Simulation summary

When Sr₂FeGaAsO₃ [P4/nmm] is calculated with r2SCAN, the net magnetic moment is 0.00 μB per atom.

When tetragonal Mn2Sb [P4/nmm] is calculated with rVV10, the net magnetic moment is 0.55 μB per atom. In experiments on it, the net moment is 0.58 μB/atom (roughly, on a bulk sample).

When La₃Co₇Pd₂ [R3̄m] is calculated with r2SCAN, the net magnetic moment is 0.15 μB per atom.

When Zr₃ScFe₂Pd₂ [I4mm] is calculated with r2SCAN, the net magnetic moment is 0.22 μB per atom.